formula  symmetry  case  functional  remark  result  experiment
D03 Fe3Ga  Fm-3m  (111) surface, ending in half a plane of Fe over Fe and Ga  DFT-r2SCAN  -  surface energy σ 2.2 J/m²  -
BaTa₆O₁₆  Amm2  point defect V_Ba  r²SCAN with HSE06 band edges  By its imaginary polar vibration the perfect crystal would distort at 0 K, and these numbers are for the undistorted form  PL FWHM (300 K, electron capture, initial charge -1) 0.70 eV  -
BaCaIr2N2  P-4m2  -  DFT-r2SCAN  -  bulk modulus K 121 GPa  -
SnSi7  Cm  -  PBEsol on HSE06 bands with spin–orbit coupling  -  electron mobility averaged over all directions at 300 K 1034 cm²/(V s); Tr(μh)/3 at T = 300 K 1651 cm²/(V s)  -
Ta₁₁Al₄  P2/m  -  r²SCAN, with independent particles  -  imaginary refractive index k of the film at 365 nm 2.76; Re(ñ) of the film at 365 nm 2.46  -
ZrNiSi  Pnma  -  r²SCAN+rVV10  -  density 6.68 g cm⁻³; formation energy with respect to competing phases -35 meV per atom; cohesion energy 6.18 eV per atom; total density of states (TDOS) at EF 0.16 per eV per atom  -
zincblende Si₀.₅Ge₀.₅  F4̄3m  (P_Si–P_Si) defect complex, ordered alloy structure  DFT-HSE06  P_Si–P_Si(0) can rearrange into a lower defect; P_Si–P_Si can rearrange into a lower defect; at or just beyond a band edge in HSE06  (+1/0) CTL above the VBM 1.12 eV; (+1/0) CTL below the CBM -0.02 eV  -
bcc rubidium  -  -  DFT-HSE06  -  V/N 94 Å^3/atom  volume = 88.23 Å³/atom (77 K, diffraction)
SrTe₃O₈  C2/c  -  DFT-r2SCAN  -  hole eff. mass (10° from a) 0.76 m_0; m*h,b 3.4 m_0; effective hole mass along a direction tilted 10° from the normal to the a–b plane 3.8 m_0  -
4H-Ag  P63/mmc  +2% biaxial strain in the (0001) plane  DFT-r2SCAN  -  electronic density of states near the Fermi level (within about 0.2 eV) 0.266 states/eV per atom; ⟨vF⟩ 14.19 10⁵ m/s; ⟨σ∥⟩ (tension positive) 3.194 GPa  -
C₁₆H₁₁ClOSe  P1̄  -  DFT-HSE06  -  theoretical band gap Eg 3.7 eV  -
C₆H₆N₄O₈  P1̄  -  r²SCAN+rVV10  -  mean net atomic charge of C from Bader analysis 0.90 e; mean net atomic charge of H from Bader analysis 0.15 e; mean net atomic charge of O from Bader analysis -0.78 e; mean net atomic charge of N from Bader analysis -0.02 e  -